AcSeBr in P2_1/c, no. 14
functional: r²SCAN+rVV10
r2SCAN-BTE phonon thermal conductivity at room temperature, maximised over all directions: 1.27 W/(m K)

K2HgSnTe4 in I-42m, no. 121
functional: r²SCAN+rVV10
r2SCAN-BTE phonon thermal conductivity at room temperature, maximised over all directions: 1.11 W/(m K)

ordered ZnGeAs0.5P1.5 in C2, no. 5
functional: DFT-r2SCAN
r2SCAN-BTE phonon thermal conductivity at room temperature, maximised over all directions: 30.85 W/(m K)

CdGaON in Pca2_1, no. 29
functional: DFT-r2SCAN
r2SCAN-BTE phonon thermal conductivity at room temperature, maximised over all directions: 16.88 W/(m K)

Zn3BeO4 in I-42m, no. 121
functional: DFT-r2SCAN
r2SCAN-BTE phonon thermal conductivity at room temperature, maximised over all directions: 23.68 W/(m K)
κL(isotopically pure)/κL(natural) − 1 (r2SCAN, 300 K): 7.7 %

CuAlGeSe4 in I-4
functional: DFT-r2SCAN
r2SCAN-BTE phonon thermal conductivity at room temperature, maximised over all directions: 7.49 W/(m K)

SrNb4O10 in P1, no. 1
functional: DFT-r2SCAN
r2SCAN-BTE phonon thermal conductivity at room temperature, maximised over all directions: 4.17 W/(m K)

HfSiO4 in I4_1/amd, no. 141, temperature: 300
functional: DFT-r2SCAN
r2SCAN-BTE phonon thermal conductivity at room temperature, maximised over all directions: 22.13 W/(m K)
average LTC at room temperature excluding isotope scattering, from r2SCAN Boltzmann transport calculations: 20.44 W/(m K)
four-phonon contribution to the total scattering rate of heat-carrying phonons at room temperature (BTE, r2SCAN): 3.3 %
κ-weighted median phonon MFP (r2SCAN, BTE, 300 K): 89.0 nm
lattice thermal conductivity along the a axis at room temperature from the Boltzmann transport equation with r2SCAN: 19.39 W/(m K)
BTE-calculated b-direction phonon thermal conductivity κph at room temperature in r2SCAN: 19.39 W/(m K)
measured: thermal conductivity 11 W/(m K) (polycrystal, 295 K)

scheelite-type YAsO4
functional: DFT-r2SCAN
r2SCAN-BTE phonon thermal conductivity at room temperature, maximised over all directions: 12.96 W/(m K)

ordered RbNaSnSbBr0.5Cl0.5 in P-3m1, no. 164
functional: r²SCAN+rVV10
r2SCAN-BTE phonon thermal conductivity at room temperature, maximised over all directions: 1.35 W/(m K)

Li7SbO6 in R3, no. 146
functional: DFT-r2SCAN
r2SCAN-BTE phonon thermal conductivity at room temperature, maximised over all directions: 6.01 W/(m K)